Calculated properties

[LDA] Fe₆ZrGe₄ (iron zirconium germanide) in R-3m, #166 (remark: not the ground state): calculated VBM–CBM gap = 0.0 eV
[HSE06] Sr₃MgGe₂ (strontium magnesium germanide) in Ibam, #72: calculated VBM–CBM gap = 0.9 eV
[HSE06] Sn2CdS3 in I4/mmm, I4mm order: calculated VBM–CBM gap = 0.0 eV
[HSE06] Rb₃RhF₆ (rubidium rhodium fluoride) in C2/m, #12: calculated VBM–CBM gap = 4.7 eV
[GW (G0W0@r2SCAN)] Hf2N2Se in P63/mmc: calculated VBM–CBM gap = 1.6 eV
[HSE03] Al₂CuIS₃ in Cm, #8, +3% uniaxial strain along [100]: calculated VBM–CBM gap = 2.5 eV
[r2SCAN+rVV10] C22H26CdN8O6 in P-1: calculated VBM–CBM gap = 3.5 eV
[r2SCANh] alpha-SeSn, on the r2SCAN+rVV10 structure: calculated VBM–CBM gap = 1.2 eV; vs experiment: band gap = 0.9 eV (orthorhombic GeS type)